Simulation summary

Crystal & Symmetry & experimental value & Functional & Result \\
\hline
SrFeF$_{5}$ & Cm & - & r2SCAN+U shifted to the HSE06 gap & refractive index in the long-wavelength limit 1.50; ion-clamped dielectric constant 2.24; n at 589 nm 1.51; optical birefringence (λ → ∞) 0.022; refractive-index anisotropy at 589 nm 0.024; Abbe value 49 \\
lanarkite (monobasic lead sulfate) & - & refractive index 2.007 (lanarkite, at 589 nm) & r2SCAN shifted to the HSE06 gap & refractive index in the long-wavelength limit 1.95; ion-clamped dielectric constant 3.81; n at 589 nm 1.99; optical birefringence (λ → ∞) 0.069; refractive-index anisotropy at 589 nm 0.075; Abbe value 31 \\
Ag$_{4}$TiSe$_{4}$ & I-42m & - & r2SCAN+rVV10 shifted to the HSE06 gap & refractive index in the long-wavelength limit 2.76; ion-clamped dielectric constant 7.59; n at 589 nm 3.20; optical birefringence (λ → ∞) 0.044; refractive-index anisotropy at 589 nm 0.012; direct absorption edge (α = 1 μm⁻¹) 2.43 eV \\
Rb2GdTmO4 & P-3m1 & - & r2SCAN shifted to the HSE06 gap & refractive index in the long-wavelength limit 1.84; ion-clamped dielectric constant 3.40; n at 589 nm 1.87; optical birefringence (λ → ∞) 0.061; refractive-index anisotropy at 589 nm 0.064; Abbe value 42 \\
MnCr(PO$_{4}$)$_{2}$ & P2$_{1}$/m & - & r2SCAN+U shifted to the HSE06 gap & refractive index in the long-wavelength limit 1.87; ion-clamped dielectric constant 3.50; n at 589 nm 1.93; optical birefringence (λ → ∞) 0.167; refractive-index anisotropy at 589 nm 0.219; Abbe value 15 \\
SrMgCo(PO$_{4}$)$_{2}$ & P-1 & - & r2SCAN+U shifted to the HSE06 gap & refractive index in the long-wavelength limit 1.67; ion-clamped dielectric constant 2.80; n at 589 nm 1.69; optical birefringence (λ → ∞) 0.026; refractive-index anisotropy at 589 nm 0.029; Abbe value 67 \\
rock salt sodium bromide & - & refractive index 1.6412 (at 589.3 nm), electronic permittivity 2.6 & r2SCAN+rVV10 shifted to the HSE06 gap & refractive index in the long-wavelength limit 1.69; ion-clamped dielectric constant 2.86; n at 589 nm 1.72; Abbe value 37; direct absorption edge (α = 1 μm⁻¹) 5.50 eV; calculated offset of the absorption onset above the band gap 0.01 eV \\
Li$_{4}$Dy$_{3}$ScS$_{8}$ & R-3m & - & r2SCAN shifted to the HSE06 gap & refractive index in the long-wavelength limit 2.36; ion-clamped dielectric constant 5.59; n at 589 nm 2.50; optical birefringence (λ → ∞) 0.109; refractive-index anisotropy at 589 nm 0.139; direct absorption edge (α = 1 μm⁻¹) 3.61 eV \\
PbYCuTe$_{3}$ & Cmcm & - & r2SCAN shifted to the HSE06 gap+SOC & refractive index in the long-wavelength limit 3.64; ion-clamped dielectric constant 13.2; n at 589 nm 4.40; optical birefringence (λ → ∞) 0.306; refractive-index anisotropy at 589 nm 0.612; direct absorption edge (α = 1 μm⁻¹) 1.40 eV \\
LiRaFeF$_{6}$ & P312 & - & r2SCAN+U shifted to the HSE06 gap & refractive index in the long-wavelength limit 1.49; ion-clamped dielectric constant 2.23; n at 589 nm 1.51; optical birefringence (λ → ∞) 0.010; refractive-index anisotropy at 589 nm 0.011; Abbe value 60 \\
Tl$_{2}$MnBr$_{4}$ & P2$_{1}$/m & - & r2SCAN+U+rVV10 shifted to the HSE06 gap & refractive index in the long-wavelength limit 2.04; ion-clamped dielectric constant 4.18; n at 589 nm 2.12; optical birefringence (λ → ∞) 0.098; refractive-index anisotropy at 589 nm 0.113; Abbe value 19 \\
monoclinic IrLa6Cl11 & C2/m, no. 12 & - & r2SCAN+rVV10 shifted to the HSE06 gap & refractive index in the long-wavelength limit 2.41; ion-clamped dielectric constant 5.80; n at 589 nm 2.09; optical birefringence (λ → ∞) 0.272; refractive-index anisotropy at 589 nm 0.869; direct absorption edge (α = 1 μm⁻¹) 1.49 eV \\